{"formula": "Al2ZnO4", "sg": "Imma, orthorhombic", "xc": "PBEsol", "volume per atom [Å^3/atom]": 10, "expt.": "Al2ZnO4 (Fd-3m): volume 9.46 Å³/atom (diffraction)"}
{"formula": "Co4NiTi", "sg": "F-43m, cubic", "xc": "r2SCAN", "remark": "doubtful; without LO-TO splitting", "maximum zone-center phonon frequency (no LO-TO splitting) [cm⁻¹]": 388}
{"formula": "Pt6TiMg5", "sg": "Immm, orthorhombic", "xc": "r2SCAN", "formation energy [eV atom⁻¹]": -0.9}
{"formula": "fergusonite NbLaO4", "sg": "C2/c, monoclinic", "case": "Nb 3d5/2 core-level photoemission", "xc": "HSE06", "binding energy relative to the valence band maximum [eV]": 202.62}
{"formula": "Al8Pd2Ce", "sg": "C2/m, monoclinic", "xc": "r2SCAN", "electronic density of states at the Fermi level N(EF) [per eV per atom]": 0.21}
{"formula": "Ir7Ni", "sg": "Fm-3m, cubic", "xc": "r2SCAN", "centroid of the Ni-projected phonon DOS [cm⁻¹]": 189, "centroid of the Ir-projected phonon DOS [cm⁻¹]": 142}
{"formula": "Y2NI3", "sg": "C2/m, monoclinic", "xc": "r²SCAN+rVV10", "electron occupation of the 4d subshell per yttrium atom": 1.5, "normalized first moment of the occupied Y 4d projected density of states about the VBM [eV]": -2.03, "electron occupation of the 2p subshell per nitrogen atom": 4.1, "normalized first moment of the occupied N 2p projected density of states about the VBM [eV]": -1.38, "electron occupation of the 5p subshell per iodine atom": 5.3, "normalized first moment of the occupied I 5p projected density of states about the VBM [eV]": -2.06}
{"formula": "α-SnS", "sg": "Pnma", "case": "-2.4% biaxial strain in the (010) plane", "xc": "r2SCAN", "d_max from S to its first coordination shell [angstrom]": 2.651, "relative change in the (010) interplanar spacing [%]": 1.401}
{"formula": "SnAu3Ca", "sg": "P4/nmm, tetragonal", "xc": "r2SCAN", "resistivity × MFP, worst axis [×10⁻¹⁶ Ω m²]": 19.8}
{"formula": "Pt12NiO16", "sg": "P-1, triclinic", "xc": "r²SCAN+U", "site-resolved magnetic moment (Ni) [μB]": 1.68}
{"formula": "CaNaAs", "sg": "F-43m, cubic", "xc": "PBEsol", "volume per atom [Å^3/atom]": 27}
{"formula": "PtCr4Mo", "sg": "F-43m, cubic", "xc": "r2SCAN", "G [GPa]": 99.0, "tensile modulus [GPa]": 256, "Poisson's ratio ν": 0.29, "D_calc [g/cc]": 10.8, "universal anisotropy factor AU": 0.11}